I4/m Hf5Te4(110) on Fm-3m MgSe(100)
functional: r2SCAN+rVV10
shortest distance across: 2.91 Å
interface dipole: 0.53 eV

lead hexafluorozirconate [Fm-3m, no. 225]
functional: r2SCAN meta-GGA
electrons per atom (filled shells, F 2p): 5.6
band centre from the valence band top (filled shells, F 2p): -2.48 eV

Li4Al3Si3O12Cl [P-43n]
functional: r2SCAN meta-GGA
largest longitudinal e: 0.24 C/m²
largest longitudinal d: 2.6 pC/N
largest shear d: 4.5 pC/N
size of hydrostatic d: 0.0 pC/N
largest longitudinal g: 56.0 mV m/N
largest thickness coupling k2: 1.0 %

chalcopyrite magnesium silicon phosphide
functional: r2SCAN meta-GGA
remark: signs depend on the cell's orientation
piezoelectric strain coefficient (d14): 2.5 pC/N
piezoelectric strain coefficient (d36): 7.2 pC/N

MgZnGe2As4 [I-4]
functional: HSE06 hybrid DFT
calculated band gap: 1.22 eV

TlCuZrS₃ [Cmcm, no. 63]
functional: r2SCAN + SOC
valence spin splitting: 0.00 meV
valence spin splitting coefficient α: 0.00 eV Å
conduction spin splitting: 0.00 meV
conduction spin splitting coefficient α: 0.00 eV Å

ordered Mg₀.₂Hg₀.₈Se₀.₂Te₀.₈ [Imm2, no. 44], neutral vacancy on the Te sublattice (site 3 of 4), calculated in a cell of 30 atoms
functional: r2SCAN meta-GGA
mean outward shift of the defect site's first shell of neighbours: -0.147 Å
largest shift of a host atom: 1.796 Å

La2MnZnN [P4/mmm]
functional: r2SCAN meta-GGA
colour CIELAB (L*): 78
colour CIELAB (a*): 0.00
colour CIELAB (b*): 5
colour CIELAB (C*): 5

L21 Rh₂MnGe
functional: rev-vdW-DF2
formation energy: -0.41 eV/atom

1T-hafnium disulfide [P-3m1, no. 164], +3% axial strain in the [1-100] direction
functional: r2SCAN+D3(BJ)
calculated band gap: 1.35 eV
measured: unstrained HfS2 (1T octahedral layered, P-3m1): band gap = 1.96 eV

FrY₂F₇ [Cmmm, no. 65]
functional: r2SCAN meta-GGA
electrons per atom (filled shells, Y 4d): 0.9
band centre from the valence band top (filled shells, Y 4d): -2.16 eV
electrons per atom (filled shells, F 2p): 5.6
band centre from the valence band top (filled shells, F 2p): -1.40 eV

Y2FePt9 [P4/mmm]
functional: r2SCAN meta-GGA
states at the Fermi level: 0.61 per eV per atom

Li4CrMoO6 [C2]
functional: r2SCAN+U
electron mass (along a): 3.3 m_e
electron mass (along b): 7.9 m_e

silver tetrafluoroaurate [Fddd, no. 70]
functional: r2SCAN meta-GGA
rms displacement at 298 K (Ag, a): 0.107 Å
rms displacement at 298 K (Ag, b): 0.176 Å
rms displacement at 298 K (Ag, c): 0.166 Å
rms displacement at 298 K (Au, a): 0.098 Å
rms displacement at 298 K (Au, b): 0.119 Å
rms displacement at 298 K (Au, c): 0.120 Å

SrAuGa [P6₃/mmc, no. 194]
functional: r2SCAN meta-GGA
field gradient Vzz (Sr): -2.36 ×10²¹ V/m²
field gradient's asymmetry (Sr): 0.00
quadrupole coupling size (Sr): 17.4 MHz
highest NQR line (Sr): 2.91 MHz
field gradient Vzz (Ga): 12.1 ×10²¹ V/m²
field gradient's asymmetry (Ga): 0.00

Ti3TaGa2N2 [P3m1]
functional: r2SCAN meta-GGA
states at Fermi level with spin-orbit coupling: 0.46 per eV per atom

ScSeH [P-6m2, no. 187]
functional: HSE06 hybrid DFT
remark: without LO-TO splitting
highest zone-center phonon: 1047 cm-1

InGa₂BP₄ [R3m, no. 160]
functional: MACE-MPA-0 (machine-learned potential)
formation energy: -0.11 eV/atom

NbTe₂Br₂ [P-1, no. 2], (001) in-plane biaxial strain of +3%
functional: rVV10
lowest optical phonon at the zone centre (negative if imaginary): 49.96 cm⁻¹

LaNiGe₂ [Pnma, no. 62], (110) facet, film 9.0 angstroms in thickness
functional: HSE06 hybrid DFT
remark: doubtful: it includes the strain energy of another functional's geometry
surface energy: 1.13 J/m2

ZrSnPt3Se10 [P3m1]
functional: PET-OMat-S (machine-learned potential)
remark: doubtful: it includes the strain energy of another functional's geometry
formation energy: -0.57 eV/atom

Ba₃Sr₂In₄ [P-3m1, no. 164]
functional: r2SCAN meta-GGA
volume: 38.2 Å³/atom

GaAlN2 [Pmc21]
functional: r2SCAN meta-GGA
strongest infrared line: 581 cm-1
strongest infrared line's intensity: 1075 km/mol
total infrared intensity: 3892 km/mol
highest polar longitudinal frequency: 848 cm-1

amorphous SiO2, O vacancy, mean over sites, Fermi level at the valence band's top, against O2 molecules
functional: HSE06 hybrid DFT
remark: this method failed its lab check; a learned potential made the glass; HSE06 spreads holes too much in silica
formation energy (charge +2): -0.07 eV
formation energy (charge +1): 3.11 eV
formation energy (charge 0): 5.04 eV
formation energy (charge -1): 12.56 eV
formation energy (charge -2): 19.64 eV